Compound & Space group & Method & Remark & Result & observed \\
\hline
iron aluminum molybdenum oxide Fe5AlMo2O12 & R3 & r2SCAN+U & - & maximum atomic magnetic moment μ_max 3.96 μB; net magnetization 0.50 T; lowest energy among non-FM spin configurations, referenced to FM -165 meV per magnetic atom & - \\
ScZr3Fe3RuSn4 & Pm & DFT (r2SCAN) & - & maximum atomic magnetic moment μ_max 2.72 μB; net magnetization 0.00 T; unsigned degree of spin polarisation at EF 0.00 %; lowest energy among non-FM spin configurations, referenced to FM -74.3 meV per magnetic atom & - \\
potassium cobalt selenide KCo2Se3 & P21/m & r2SCANh & - & maximum atomic magnetic moment μ_max 2.33 μB; net magnetization 0.00 T; lowest energy among non-FM spin configurations, referenced to FM -70 meV per magnetic atom & - \\
CdNiO2 & R-3m & DFT (r2SCAN) & - & maximum atomic magnetic moment μ_max 1.63 μB; net magnetization 0.00 T; lowest energy among non-FM spin configurations, referenced to FM -10 meV per magnetic atom & - \\
tantalum vanadium sulfide Ta3VS6 & P6322 & r2SCAN+rVV10 & the magnetic order is undecided & maximum atomic magnetic moment μ_max 1.80 μB; net magnetization 0.00 T; unsigned degree of spin polarisation at EF 0.00 %; lowest energy among non-FM spin configurations, referenced to FM -4 meV per magnetic atom & - \\
FeGeSbO6 & P42nm & r2SCAN+U & - & maximum atomic magnetic moment μ_max 4.03 μB; net magnetization 0.00 T; lowest energy among non-FM spin configurations, referenced to FM -16 meV per magnetic atom & - \\
CoBTe3 & P21 & r2SCAN+rVV10 & - & maximum atomic magnetic moment μ_max 0.95 μB; net magnetization 0.00 T; unsigned degree of spin polarisation at EF 0.00 %; lowest energy among non-FM spin configurations, referenced to FM -7 meV per magnetic atom & - \\
manganese cobalt germanide Mn3Co4Ge & P4/mmm & DFT (r2SCAN) & - & maximum atomic magnetic moment μ_max 3.14 μB; net magnetization 1.65 T; unsigned degree of spin polarisation at EF 92 %; lowest energy among non-FM spin configurations, referenced to FM 42 meV per magnetic atom & - \\
MnSb7As24Te48 & Cm & r2SCAN+rVV10 & the magnetic order is undecided & maximum atomic magnetic moment μ_max 4.24 μB; net magnetization 0.02 T; unsigned degree of spin polarisation at EF 58 %; lowest energy among non-FM spin configurations, referenced to FM 4 meV per magnetic atom & - \\
LiMn2Ti2VO8 & P43212 & r2SCAN+U & the magnetic order is undecided & maximum atomic magnetic moment μ_max 4.03 μB; net magnetization 0.23 T; lowest energy among non-FM spin configurations, referenced to FM -21 meV per magnetic atom & - \\
intermetallic LaCo4Ru & Cmmm & DFT (PBEsol) & - & maximum atomic magnetic moment μ_max 1.44 μB; net magnetization 0.81 T; unsigned degree of spin polarisation at EF 56 %; lowest energy among non-FM spin configurations, referenced to FM 5 meV per magnetic atom & - \\
ScTiSi & P4/nmm & DFT (r2SCAN) & the magnetic order is undecided & maximum atomic magnetic moment μ_max 0.60 μB; net magnetization 0.11 T; unsigned degree of spin polarisation at EF 39 %; lowest energy among non-FM spin configurations, referenced to FM 0.8 meV per magnetic atom & - \\
SrCuCrF6 & P-1 & r2SCAN+U & the magnetic order is undecided & maximum atomic magnetic moment μ_max 2.36 μB; net magnetization 0.29 T; lowest energy among non-FM spin configurations, referenced to FM 0.0 meV per magnetic atom & - \\
intermetallic Zr4NbGa3 & I4/mcm & DFT (r2SCAN) & the magnetic order is undecided & maximum atomic magnetic moment μ_max 0.33 μB; net magnetization 0.00 T; unsigned degree of spin polarisation at EF 0.00 %; lowest energy among non-FM spin configurations, referenced to FM -3 meV per magnetic atom & - \\
gallium ruthenium niobium oxide GaRuNbO6 & P-1 & DFT (r2SCAN) & - & maximum atomic magnetic moment μ_max 0.98 μB; net magnetization 0.00 T & - \\
Li3FeSi2O7 & P63 & DFT (r2SCAN) & - & maximum atomic magnetic moment μ_max 4.01 μB; net magnetization 0.14 T; lowest energy among non-FM spin configurations, referenced to FM -7 meV per magnetic atom & - \\
Mn3TeO6 & R-3 & DFT (r2SCAN) & - & maximum atomic magnetic moment μ_max 4.12 μB; net magnetization 0.00 T; lowest energy among non-FM spin configurations, referenced to FM -29 meV per magnetic atom & - \\
lanthanum manganese iron silicide LaMnFeSi2 & I-4m2 & DFT (r2SCAN) & - & maximum atomic magnetic moment μ_max 3.31 μB; net magnetization 0.00 T; unsigned degree of spin polarisation at EF 0.00 %; lowest energy among non-FM spin configurations, referenced to FM -80 meV per magnetic atom & - \\
titanium vanadium oxide TiVO3 & Pna21 & r2SCAN+U & - & maximum atomic magnetic moment μ_max 2.10 μB; net magnetization 0.00 T; lowest energy among non-FM spin configurations, referenced to FM -115 meV per magnetic atom & - \\
radium cobalt fluoride RaCoF6 & R-3m & r2SCAN+U & - & maximum atomic magnetic moment μ_max 0.90 μB; net magnetization 0.00 T; lowest energy among non-FM spin configurations, referenced to FM -1 meV per magnetic atom & - \\
cesium manganese iron arsenide Cs2MnFe3As4 & C222 & DFT (r2SCAN) & the magnetic order is undecided & maximum atomic magnetic moment μ_max 3.82 μB; net magnetization 0.05 T; unsigned degree of spin polarisation at EF 97 %; lowest energy among non-FM spin configurations, referenced to FM -370.3 meV per magnetic atom & - \\
lithium cobalt phosphate & Cc & hybrid DFT (HSE06) & - & maximum atomic magnetic moment μ_max 2.55 μB; net magnetization 0.00 T; lowest energy among non-FM spin configurations, referenced to FM -1 meV per magnetic atom & LiCoPO4 (Pnma): ordered moment 3.54 μB (for Co, at a low temperature, by neutron diffraction, on a single crystal); LiCoPO4 (olivine, orthorhombic, Pnma): saturation moment per atom 0.5143 μB (along b, pulsed-field magnetization) \\
tantalum cobalt germanide TaCo4Ge4 & P21 & DFT (r2SCAN) & - & maximum atomic magnetic moment μ_max 1.18 μB; net magnetization 0.00 T; unsigned degree of spin polarisation at EF 46 %; lowest energy among non-FM spin configurations, referenced to FM -31 meV per magnetic atom & - \\
La6MgIn & P4/mmm & DFT (r2SCAN) & - & maximum atomic magnetic moment μ_max 0.37 μB; net magnetization 0.03 T; unsigned degree of spin polarisation at EF 17 % & - \\
intermetallic YMn2Co & F-43m & DFT (r2SCAN) & - & maximum atomic magnetic moment μ_max 4.07 μB; net magnetization 0.29 T; unsigned degree of spin polarisation at EF 52 %; lowest energy among non-FM spin configurations, referenced to FM -41 meV per magnetic atom & - \\
V2FeB2 & P4/mbm & DFT (r2SCAN) & - & maximum atomic magnetic moment μ_max 2.12 μB; net magnetization 0.00 T; unsigned degree of spin polarisation at EF 0.00 %; lowest energy among non-FM spin configurations, referenced to FM -44 meV per magnetic atom & - \\
FeGa3O6 & P-6m2 & PBE0 & - & maximum atomic magnetic moment μ_max 3.73 μB; net magnetization 0.00 T; lowest energy among non-FM spin configurations, referenced to FM -310 meV per magnetic atom & - \\
CeSmN2 & R-3m & DFT (r2SCAN) & 4f moments left out; the magnetic order is undecided & maximum atomic magnetic moment μ_max 0.50 μB; net magnetization 0.00 T; unsigned degree of spin polarisation at EF 0.00 %; lowest energy among non-FM spin configurations, referenced to FM -3 meV per magnetic atom & - \\
intermetallic PaPdIn5 & P4/mmm & DFT (r2SCAN) & - & maximum atomic magnetic moment μ_max 0.97 μB; net magnetization 0.00 T; unsigned degree of spin polarisation at EF 0.00 %; lowest energy among non-FM spin configurations, referenced to FM -38 meV per magnetic atom & - \\
cobalt rhodium silicide Co2RhSi & Pnma & DFT (r2SCAN) & - & maximum atomic magnetic moment μ_max 1.68 μB; net magnetization 0.00 T; unsigned degree of spin polarisation at EF 0.00 %; lowest energy among non-FM spin configurations, referenced to FM -49 meV per magnetic atom & - \\
intermetallic Ni3Be & I4/mmm & DFT (r2SCAN) & - & maximum atomic magnetic moment μ_max 0.72 μB; net magnetization 0.46 T; unsigned degree of spin polarisation at EF 61 %; lowest energy among non-FM spin configurations, referenced to FM 36 meV per magnetic atom & - \\
Ni2Te3O8 & C2/c & r2SCAN+U & - & maximum atomic magnetic moment μ_max 1.70 μB; net magnetization 0.00 T; lowest energy among non-FM spin configurations, referenced to FM -8 meV per magnetic atom & - \\